CoSi3P3 (P2_1); r2SCAN; ω_max 521 cm^-1; highest zone-centre LO frequency 521 cm^-1; average phonon wavenumber 327 cm^-1; Θ_D from the first moment of the phonon DOS 627 K; width of the widest forbidden frequency range between phonon bands 6 cm^-1; zero-point energy (ZPE) 60.8 meV/atom
Pb3P4O13 (P-1); r2SCAN; mean Pb on-site force constant 83 N/m; mean P on-site force constant 986 N/m; mean O on-site force constant 344 N/m
Sc3Si5 (P-62m), spin-orbit: if heavy; r2SCAN; minimum over directions of the phonon-limited resistivity ρ at 300 K (r2SCAN, with SOC correction if any) 40.52 μΩ cm; ratio of worst-direction to best-direction resistivity in r2SCAN, after any SOC correction 1.09; phonon-limited resistivity at 77 K from the Ziman formula (r2SCAN, including any spin-orbit correction) 4.36 μΩ cm; phonon-limited TCR at 300 K (r2SCAN, including any SOC correction) 0.395 % per K; Drude relaxation time at 300 K (r2SCAN, with any spin-orbit correction) 9.8 fs; intraband plasma energy at the r2SCAN level 3.46 eV
BaLa2Pt (R3m), on the lattice of BaLa2Co; r2SCAN (remark: without LO-TO splitting); ω_max(Γ) 125 cm^-1
chalcopyrite CuGaSe2 (I-42d); MS-B86bl; atomic volume 22.2 Å³/atom; vs observed: volume 21.76 Å³/atom (293 K, diffraction)
Sr2NF (Fd-3m), holes; r2SCAN + SOC (remark: The holes are so heavy that they may hop rather than move in bands, which the calculation assumes); Seebeck coefficient at 600 K and a carrier concentration of 1e+18 cm⁻³ 914 μV/K; Seebeck coefficient at 600 K and a carrier concentration of 1e+19 cm⁻³ 715 μV/K; Seebeck coefficient at 600 K and a carrier concentration of 1e+20 cm⁻³ 517 μV/K; Seebeck coefficient at 600 K and a carrier concentration of 1e+21 cm⁻³ 322 μV/K
LuPaO4 (C2/m); SCAN; ΔH_f -3.94 eV atom⁻¹
NaLi2AsF6 (R3); r2SCAN; m_e* (∥ ab) 1.6 m_e; c-axis electron effective mass 1.7 m_e
Pnma LaAsTe(100) on P-6m2 InSe(0001); r2SCAN+rVV10; work of separation 0.56 J/m^2; shortest distance across the interface 3.17 Å; interface dipole (ID) -2.24 eV
TlAgICl (P3m1); r2SCAN+rVV10 shifted to the HSE06 gap; photon energy at which the direct absorption coefficient reaches 1 μm⁻¹ 3.17 eV; theoretical offset of the absorption onset above the band gap 0.02 eV; photon energy at which the direct absorption coefficient reaches 10 μm⁻¹ 4.09 eV; absorption coefficient at 589 nm from direct transitions 0.00 per μm; maximum theoretical PV efficiency for a 0.5-micrometer-thick absorber (direct absorption only) 3.0 %
Na2Cu2HfS4 (C2/m); HSE06; atomic volume 18.6 Å³/atom
Y2H4Se (R-3m); r2SCAN; energy above hull (E_hull) 0.0 meV/atom; cohesive energy of the solid 4.00 eV atom⁻¹; crystallographic density D_x 4.92 g/cm3
Ca2Pd3Si (R-3m); r2SCAN; C11 174 GPa; C12 64.1 GPa; C13 67.5 GPa; C33 191 GPa; C44 24.4 GPa; C14 1.6 GPa
non-crystalline Se39Te38Ge23; r2SCAN+rVV10 (remark: a learned potential made the glass); mass density ρ_m 4.79 g/cm3
Zn3TeO6 (C2/c); r2SCAN; 2p-projected electron count per O site in the occupied bands 5.2; occupied O 2p band centre relative to the VBM -2.93 eV
Au2Bi2Sb (R-3m); r2SCAN+rVV10; atomic volume 25.6 Å³/atom
Cr3Pd (Pm-3n); r2SCAN; ΔH_f 0.47 eV atom⁻¹
Pb2CeS4 (Pbam); r2SCAN+rVV10; mean Bader effective charge Q_B of Pb 1.11 e; mean Bader effective charge Q_B of Ce 1.97 e; mean Bader effective charge Q_B of S -1.05 e
Ti3NbGa2N2 (P3m1); MACE-MPA-0 (machine-learned potential); polycrystalline shear modulus in the Voigt-Reuss-Hill approximation 95.50 GPa; Young's modulus E in the Hill approximation 239.3 GPa; elastic stiffness coefficient c11 275.5 GPa; elastic stiffness coefficient c12 90.93 GPa; elastic stiffness coefficient c13 107.6 GPa; elastic stiffness coefficient c33 291.6 GPa
IrF5 (C2/c); r2SCAN+rVV10; θ_CW -73 K
ordered TiI1.5Cl1.5 (Amm2); r2SCAN+U+rVV10 shifted to the HSE06 gap; theoretical offset of the absorption onset above the band gap 0.00 eV; photon energy at which the direct absorption coefficient reaches 10 μm⁻¹ 2.86 eV; absorption coefficient at 589 nm from direct transitions 0.00 per μm; maximum theoretical PV efficiency for a 0.5-micrometer-thick absorber (direct absorption only) 16.2 %
amorphous Co60Fe29P11; r2SCAN (remark: a learned potential made the glass); harmonic lattice specific heat C_V at 100 K 0.245 J g⁻¹ K⁻¹; harmonic lattice specific heat C_V at 150 K 0.330 J g⁻¹ K⁻¹; harmonic lattice specific heat C_V at 200 K 0.375 J g⁻¹ K⁻¹; harmonic lattice specific heat C_V at 250 K 0.400 J g⁻¹ K⁻¹; harmonic lattice specific heat C_V at 300 K 0.415 J g⁻¹ K⁻¹; harmonic lattice specific heat C_V at 400 K 0.431 J g⁻¹ K⁻¹
Cd2ZnTe3 (P1), copper atom occupying a zinc lattice site (site 2 of 2), 1 out of 4; PBEsol; theoretical largest energy gap near the Fermi level 0.649 eV; theoretical electronic gap between occupied and empty levels 0.000 eV
Cu2Mn2O7 (Fdd2); r2SCAN+U; magnetization 0.18 T